Compound, Space group, observed, Functional, Result
PbCdGeO5, "C2/c, no. 15", -, r2SCAN, "conduction-band density-of-states effective mass 0.24 mₑ; effective density of states at the conduction band edge at 300 K 2.9e+18 cm⁻³; energy separation between the two lowest conduction bands 3.12 eV; hole eff. mass 4.7 mₑ; m*_DOS,h 9.0 mₑ; effective DOS Nv (T = 300 K) 6.8e+20 cm⁻³"
potassium fluorohafnate, "Fm-3m, no. 225", -, r2SCAN, "conduction-band density-of-states effective mass 0.57 mₑ; effective density of states at the conduction band edge at 300 K 1.1e+19 cm⁻³; energy separation between the two lowest conduction bands 0.48 eV; hole eff. mass 7.9 mₑ; m*_DOS,h 24 mₑ; effective DOS Nv (T = 300 K) 2.9e+21 cm⁻³"
Rb2Cd5As4, "Cmcm, no. 63", -, r2SCAN+rVV10, "conduction-band density-of-states effective mass 0.033 mₑ; effective density of states at the conduction band edge at 300 K 1.5e+17 cm⁻³; energy separation between the two lowest conduction bands 1.26 eV; hole eff. mass 0.43 mₑ; m*_DOS,h 1.0 mₑ; effective DOS Nv (T = 300 K) 2.7e+19 cm⁻³"
MnRhGeO6, "P42nm, no. 102", -, r2SCAN+U, "conduction-band density-of-states effective mass 7.3 mₑ; effective density of states at the conduction band edge at 300 K 4.9e+20 cm⁻³; spacing of the two lowest conduction bands in the spin channel of the CBM 0.00 eV; energy distance to the bottom of the conduction band of opposite spin 1.07 eV; hole eff. mass 3.1 mₑ; m*_DOS,h 5.6 mₑ"
Rb2NaScAt6, Fm-3m, -, r2SCAN+rVV10, "conduction-band density-of-states effective mass 8.5 mₑ; effective density of states at the conduction band edge at 300 K 6.3e+20 cm⁻³; energy separation between the two lowest conduction bands 0.00 eV; hole eff. mass 1.0 mₑ; m*_DOS,h 4.2 mₑ; effective DOS Nv (T = 300 K) 2.2e+20 cm⁻³"
Ag2FeBr4, "I-42m, no. 121", -, r2SCAN+U+rVV10, "conduction-band density-of-states effective mass 0.48 mₑ; effective density of states at the conduction band edge at 300 K 8.4e+18 cm⁻³; spacing of the two lowest conduction bands in the spin channel of the CBM 0.28 eV; hole eff. mass 1.9 mₑ; m*_DOS,h 2.5 mₑ; effective DOS Nv (T = 300 K) 1e+20 cm⁻³"
WS2, P-6m2, "WS2 (single-layer 2H, P63/mmc): hole mass = 0.45 m_e (monolayer, doped, 85 K, ARPES)", r2SCAN+rVV10, "conduction-band density-of-states effective mass 1.9 mₑ; effective density of states at the conduction band edge at 300 K 6.8e+19 cm⁻³; energy separation between the two lowest conduction bands 0.21 eV; hole eff. mass 0.79 mₑ; m*_DOS,h 0.75 mₑ; effective DOS Nv (T = 300 K) 1.6e+19 cm⁻³"
SrAg2SiSe3S, "P1, no. 1", -, r2SCAN+rVV10, "conduction-band density-of-states effective mass 0.25 mₑ; effective density of states at the conduction band edge at 300 K 3.2e+18 cm⁻³; energy separation between the two lowest conduction bands 1.48 eV; hole eff. mass 0.37 mₑ; m*_DOS,h 0.39 mₑ; effective DOS Nv (T = 300 K) 6.2e+18 cm⁻³"
Na2Ba3(CN2)4, "P21/c, no. 14", -, r2SCAN, "conduction-band density-of-states effective mass 5.3 mₑ; effective density of states at the conduction band edge at 300 K 3.1e+20 cm⁻³; energy separation between the two lowest conduction bands 0.00 eV; hole eff. mass 9.8 mₑ; m*_DOS,h 9.9 mₑ; effective DOS Nv (T = 300 K) 7.8e+20 cm⁻³"
Li2SiTe3, "Cmc21, no. 36", -, r2SCAN+rVV10, "conduction-band density-of-states effective mass 1.4 mₑ; effective density of states at the conduction band edge at 300 K 4.1e+19 cm⁻³; energy separation between the two lowest conduction bands 0.18 eV; hole eff. mass 0.57 mₑ; m*_DOS,h 0.97 mₑ; effective DOS Nv (T = 300 K) 2.4e+19 cm⁻³"
CsRbPdCl4, Pmmm, -, r2SCAN+rVV10, "conduction-band density-of-states effective mass 2.5 mₑ; effective density of states at the conduction band edge at 300 K 9.7e+19 cm⁻³; energy separation between the two lowest conduction bands 3.63 eV; hole eff. mass 9.7 mₑ; m*_DOS,h 10 mₑ; effective DOS Nv (T = 300 K) 8e+20 cm⁻³"
HgCdGeO4, "Cmcm, no. 63", -, r2SCAN, "conduction-band density-of-states effective mass 0.28 mₑ; effective density of states at the conduction band edge at 300 K 3.7e+18 cm⁻³; energy separation between the two lowest conduction bands 2.41 eV; hole eff. mass 2.1 mₑ; m*_DOS,h 2.5 mₑ; effective DOS Nv (T = 300 K) 9.8e+19 cm⁻³"
CaNiF6, "R-3, no. 148", -, r2SCAN+U, "conduction-band density-of-states effective mass 17 mₑ; effective density of states at the conduction band edge at 300 K 1.8e+21 cm⁻³; energy separation between the two lowest conduction bands 0.00 eV; hole eff. mass 6.1 mₑ; m*_DOS,h 15 mₑ; effective DOS Nv (T = 300 K) 1.5e+21 cm⁻³"
RbZrS2F, P21/m, -, r2SCAN+rVV10, "conduction-band density-of-states effective mass 3.1 mₑ; effective density of states at the conduction band edge at 300 K 1.4e+20 cm⁻³; energy separation between the two lowest conduction bands 0.27 eV; hole eff. mass 0.71 mₑ; m*_DOS,h 2.7 mₑ; effective DOS Nv (T = 300 K) 1.1e+20 cm⁻³"
FrNb(AsO4)2, "C2/m, no. 12", -, r2SCAN, "conduction-band density-of-states effective mass 2.4 mₑ; effective density of states at the conduction band edge at 300 K 9.6e+19 cm⁻³; energy separation between the two lowest conduction bands 0.50 eV; hole eff. mass 5.4 mₑ; m*_DOS,h 6.0 mₑ; effective DOS Nv (T = 300 K) 3.7e+20 cm⁻³"
Na10Be4Si4O17, "P-43m, no. 215", -, r2SCAN, "conduction-band density-of-states effective mass 0.48 mₑ; effective density of states at the conduction band edge at 300 K 8.5e+18 cm⁻³; energy separation between the two lowest conduction bands 2.66 eV; hole eff. mass 3.0 mₑ; m*_DOS,h 2.8 mₑ; effective DOS Nv (T = 300 K) 1.1e+20 cm⁻³"
Ce2(CN2)NCl, "Cmmm, no. 65", -, r2SCAN, "conduction-band density-of-states effective mass 2.7 mₑ; effective density of states at the conduction band edge at 300 K 1.1e+20 cm⁻³; spacing of the two lowest conduction bands in the spin channel of the CBM 0.11 eV; energy distance to the bottom of the conduction band of opposite spin 0.11 eV; hole eff. mass 32 mₑ; m*_DOS,h 8.3 mₑ"
Zn2InTaN4, "Pmn21, no. 31", -, r2SCAN, "conduction-band density-of-states effective mass 0.55 mₑ; effective density of states at the conduction band edge at 300 K 1e+19 cm⁻³; energy separation between the two lowest conduction bands 1.46 eV; hole eff. mass 1.5 mₑ; m*_DOS,h 1.4 mₑ; effective DOS Nv (T = 300 K) 4.3e+19 cm⁻³"
Cs3AcNp2Te6, "C2/m, no. 12", -, r2SCAN+rVV10, "conduction-band density-of-states effective mass 0.76 mₑ; effective density of states at the conduction band edge at 300 K 1.6e+19 cm⁻³; spacing of the two lowest conduction bands in the spin channel of the CBM 0.16 eV; energy distance to the bottom of the conduction band of opposite spin 0.26 eV; hole eff. mass 0.93 mₑ; m*_DOS,h 0.71 mₑ"
Sr2ScAlTe5, "Cmc21, no. 36", -, r2SCAN+rVV10, "conduction-band density-of-states effective mass 0.78 mₑ; effective density of states at the conduction band edge at 300 K 1.7e+19 cm⁻³; energy separation between the two lowest conduction bands 0.15 eV; hole eff. mass 0.91 mₑ; m*_DOS,h 1.0 mₑ; effective DOS Nv (T = 300 K) 2.6e+19 cm⁻³"
RbAgH2, "I-42d, no. 122", -, r2SCAN, "conduction-band density-of-states effective mass 1.3 mₑ; effective density of states at the conduction band edge at 300 K 3.5e+19 cm⁻³; energy separation between the two lowest conduction bands 0.45 eV; hole eff. mass 0.73 mₑ; m*_DOS,h 0.85 mₑ; effective DOS Nv (T = 300 K) 2e+19 cm⁻³"
MgCdMnTe3, "P3m1, no. 156", -, r2SCAN+rVV10, "conduction-band density-of-states effective mass 1.7 mₑ; effective density of states at the conduction band edge at 300 K 5.5e+19 cm⁻³; spacing of the two lowest conduction bands in the spin channel of the CBM 0.12 eV; hole eff. mass 0.85 mₑ; m*_DOS,h 1.7 mₑ; effective DOS Nv (T = 300 K) 5.4e+19 cm⁻³"
Rb4Ta2S11, "Pca21, no. 29", -, r2SCAN+rVV10, "conduction-band density-of-states effective mass 2.9 mₑ; effective density of states at the conduction band edge at 300 K 1.3e+20 cm⁻³; energy separation between the two lowest conduction bands 0.00 eV; hole eff. mass 9.5 mₑ; m*_DOS,h 8.2 mₑ; effective DOS Nv (T = 300 K) 5.9e+20 cm⁻³"
β-lithium metatitanate, "C2/c, no. 15", -, r2SCAN, "conduction-band density-of-states effective mass 3.8 mₑ; effective density of states at the conduction band edge at 300 K 1.9e+20 cm⁻³; energy separation between the two lowest conduction bands 0.08 eV; hole eff. mass 2.0 mₑ; m*_DOS,h 6.1 mₑ; effective DOS Nv (T = 300 K) 3.8e+20 cm⁻³"
calcite CaCO3, R-3c, -, r2SCAN, "conduction-band density-of-states effective mass 3.4 mₑ; effective density of states at the conduction band edge at 300 K 1.6e+20 cm⁻³; energy separation between the two lowest conduction bands 0.00 eV; hole eff. mass 3.3 mₑ; m*_DOS,h 8.6 mₑ; effective DOS Nv (T = 300 K) 6.3e+20 cm⁻³"
MnInCrS4, "Imma, no. 74", -, r2SCAN, "conduction-band density-of-states effective mass 1.2 mₑ; effective density of states at the conduction band edge at 300 K 3.5e+19 cm⁻³; spacing of the two lowest conduction bands in the spin channel of the CBM 0.00 eV; hole eff. mass 0.91 mₑ; m*_DOS,h 1.6 mₑ; effective DOS Nv (T = 300 K) 5.2e+19 cm⁻³"
Li2NiBr4, Cmmm, -, r2SCAN+U, "conduction-band density-of-states effective mass 6.6 mₑ; effective density of states at the conduction band edge at 300 K 4.3e+20 cm⁻³; spacing of the two lowest conduction bands in the spin channel of the CBM 0.06 eV; hole eff. mass 1.4 mₑ; m*_DOS,h 3.7 mₑ; effective DOS Nv (T = 300 K) 1.8e+20 cm⁻³"
CrV3(PO4)6, "R3, no. 146", -, r2SCAN+U, "conduction-band density-of-states effective mass 8.9 mₑ; effective density of states at the conduction band edge at 300 K 6.6e+20 cm⁻³; spacing of the two lowest conduction bands in the spin channel of the CBM 0.00 eV; energy distance to the bottom of the conduction band of opposite spin 0.08 eV; m*_DOS,h 16 mₑ; effective DOS Nv (T = 300 K) 1.6e+21 cm⁻³"
AgBi2InS5, "Cmc21, no. 36", -, r2SCAN, "conduction-band density-of-states effective mass 1.1 mₑ; effective density of states at the conduction band edge at 300 K 3.1e+19 cm⁻³; energy separation between the two lowest conduction bands 0.00 eV; hole eff. mass 1.2 mₑ; m*_DOS,h 1.6 mₑ; effective DOS Nv (T = 300 K) 5.1e+19 cm⁻³"
Ac2MgMoO6, "P-1, no. 2", -, r2SCAN+U, "conduction-band density-of-states effective mass 3.9 mₑ; effective density of states at the conduction band edge at 300 K 1.9e+20 cm⁻³; spacing of the two lowest conduction bands in the spin channel of the CBM 0.98 eV; hole eff. mass 9.1 mₑ; m*_DOS,h 12 mₑ; effective DOS Nv (T = 300 K) 1e+21 cm⁻³"
C12H16Br2CuN4O4, "P21/c, no. 14", -, r2SCAN+rVV10, "conduction-band density-of-states effective mass 16 mₑ; effective density of states at the conduction band edge at 300 K 1.7e+21 cm⁻³; spacing of the two lowest conduction bands in the spin channel of the CBM 0.00 eV; energy distance to the bottom of the conduction band of opposite spin 0.53 eV; m*_DOS,h 12 mₑ; effective DOS Nv (T = 300 K) 1.1e+21 cm⁻³"
BaZn2O3, Immm, -, r2SCAN, "conduction-band density-of-states effective mass 0.33 mₑ; effective density of states at the conduction band edge at 300 K 4.7e+18 cm⁻³; energy separation between the two lowest conduction bands 2.03 eV; hole eff. mass 1.1 mₑ; m*_DOS,h 2.9 mₑ; effective DOS Nv (T = 300 K) 1.3e+20 cm⁻³"